- MgNiCuSb (F4̄3m): r2SCAN mass density 7.30 g/cm3, ΔE vs. competing phases 272 meV atom⁻¹, crystal binding energy relative to isolated atoms 3.26 eV atom⁻¹, density of states at the Fermi level 0.20 per eV per atom
- RbYS₂ (R3̄m): PET-OMAD-S (machine-learned potential) Tr(κL)/3 at 300 K 4.115 W/(m·K), κL (⊥ c, 300 K) 4.672 W/(m·K), c-axis lattice thermal conductivity at 300 K 3.002 W/(m·K), κl,avg (300 K, no isotope scattering) 4.151 W/(m·K)
- Y₆Bi₂Se₅S₇ (Pm): r²SCAN+D4 mass density 4.64 g/cm3
- Y₂Zr₂TcH₆ (I4/mmm): r2SCAN mass density 5.85 g/cm3, ΔE vs. competing phases 36 meV atom⁻¹, crystal binding energy relative to isolated atoms 4.27 eV atom⁻¹, density of states at the Fermi level 0.21 per eV per atom
- AlOBr (Iba2): r²SCAN+rVV10 ω_max(Γ) without LO-TO splitting 758 cm-1, frequency of the most intense Raman mode in the 120–400 cm⁻¹ range 168 cm-1, scattering efficiency S of the strongest band at Raman shifts from 120 to 400 cm⁻¹ 146.0 10⁻⁹ per cm and steradian, total Raman scattering efficiency in the 120–400 cm⁻¹ range (excluding LO modes) 171.5 10⁻⁹ per cm and steradian, integrated intensity of the strongest Raman peak between 120 and 400 cm⁻¹ relative to the whole spectrum 55 %
- rock-salt PbSe, uniaxial strain ∥ [001]: +3%: PET-OMat-S (machine-learned potential) strain energy 7.645 meV atom⁻¹, stress along the uniaxial loading direction (positive for tension) 2.584 GPa
- CuSe (F4̄3m): PBEsol formation enthalpy -0.10 eV atom⁻¹ [experimental value: CuSe (P63/mmc): formation enthalpy -33.5 kJ/mol (powder, 298.15 K, EMF)]
- ScBS3 (I-4m2), (100) surface, 3.4 Å film: PBEsol mean nearest-neighbour (NN) spacing 2.013 Å, film thickness measured between the outermost atomic centers 4.722 Å, minimum nearest-neighbour distance 1.735 Å
- ε-InSe (P-6m2), sheet, 3 layers: PET-OMAD-S+D3(BJ) (machine-learned potential) cleavage energy Ecl 0.52 J/m²
- Ba2CuO2I (C2/m): PBE formation enthalpy -1.95 eV atom⁻¹
- TiGeSi (Fdd2): r2SCAN unit cell dimension a 4.910 Å, lattice constant b 8.638 Å, unit-cell edge length c 8.421 Å, mass density 5.527 g/cm3, mean nearest-neighbour (NN) spacing 2.577 Å
- Li₂BeH₄ (I4₁/a): r2SCAN volume 10.3 Å^3/atom [experimental value: Li2BeH4 (P21/c): volume 8.76 Å³/atom (293 K, diffraction)]
- Hg₂PtI₆ (P2₁/c): r²SCAN+rVV10 mass density 6.77 g/cm3, ΔE vs. competing phases 27 meV atom⁻¹, crystal binding energy relative to isolated atoms 2.06 eV atom⁻¹
- antiperovskite Mg3AsN (Pm-3m): r²SCAN+rVV10 formation enthalpy -0.92 eV atom⁻¹
- CuScW₂O₈ (P1̄): a learned potential, at 300 K with vibrations, on a structure that the potential relaxed and DFT didn't MLIP atomic volume at 300 K with phonon contributions 11.87 Å^3/atom
- ordered Mg₀.₇₅Zn₀.₂₅O (P4/mmm), under biaxial strain of -1.6% in the (001) plane: PBEsol volume 9.3 Å^3/atom
- BeTh2O5 (Cm): HSE06 calculated band gap Eg 5.47 eV
- YMgAg (P6̄2m): r2SCAN volume 23.5 Å^3/atom [experimental value: volume 23.37 Å³/atom (diffraction)]
- CsCl-type ZrRu: r2SCAN θD from elastic constants 397.9 K
- HfTaCo4 (F-43m): r2SCAN volume 13.2 Å^3/atom
- LaI₂ (R3̄m): r²SCAN+rVV10 formation enthalpy -1.58 eV atom⁻¹
- Ga₂AlSb₃ (I4̄m2): PBEsol lowest ω_opt(Γ) (< 0 if imaginary) 47.98 cm-1, Tr(κL)/3 at 300 K 28.90 W/(m·K), κL (⊥ c, 300 K) 31.40 W/(m·K), κl,avg (300 K, no isotope scattering) 29.57 W/(m·K)
- ordered Zr₀.₅Ti₀.₅ (P3̄m1), (101̄0) facet, thickness t = 10.5 Å: PBE (remark: doubtful: it includes the strain energy of another functional's geometry) surface energy γ 1.67 J/m²
- Cl (Cmce), spin-restricted: PBE volume 35.8 Å^3/atom [experimental value: Cl (P42/ncm): volume 28.03 Å³/atom (diffraction)]